First-principles data

HSE06@PBE gives CsNaS (space group #129) a calculated E_g^dir of 3.783 eV. HSE06@PBE predicts that a sheet of WMoS2Se2 (space group Cm) (3 layers) has a calculated E_g^dir of 1.960 eV. In the lab, WMoS2Se2 (alloy, P63/mmc) shows an optical gap of 1.74 eV (nanostructure, UV-Vis absorbance). PBE+D3 gives C (space group #148) a calculated E_g^dir of 4.756 eV. Measurements on C (diamond, Fd-3m) find a smallest direct gap of 7.3 eV. HSE06@PBE predicts that Li3Sb (space group #225) (+1.6% [110] uniaxial strain) has a calculated E_g^dir of 3.078 eV. Experiment gives Li3Sb (Fm-3m) a smallest direct gap of 3.1 eV (film, optical). DFT (PBEsol) predicts that SnGe2Se3 (space group #156) has a calculated E_g^dir of 0.199 eV. r2SCAN+rVV10 predicts that half-Heusler LiZnAs has a calculated E_g^dir of 1.234 eV. When it is measured, the band gap is 1.51 eV. HSE03 predicts that a 2D slab of InTe (ε_biax = +2% in plane) has a calculated E_g^dir of 1.517 eV. HSE06@PBE predicts that 1T-SnS2 has a calculated E_g^dir of 2.567 eV. Experiment gives it a smallest direct gap of 2.88 eV (CdI2 type (C6), direct transition, optical absorption). GW (G₀W₀@PBEsol) gives 3C-SiC (space group #216) (5 GPa) a calculated E_g^dir of 5.649 eV. Experiment gives SiC (cubic, F-43m) at ambient pressure a smallest direct gap of 6.0 eV (300 K). DFT (PBEsol) predicts that sphalerite ZnSe has a calculated E_g^dir of 1.240 eV. In experiments on it, the band gap is 2.7 eV (zincblende, 298 K). DFT (PBE) predicts that Hf3ZrO8 (space group #215) has a calculated E_g^dir of 4.373 eV. HSE06 hybrid DFT gives cubic antiperovskite Ca3NSb (uniaxial strain ∥ [001]: +3.6%, transverse dimensions constant) a calculated E_g^dir of 1.056 eV.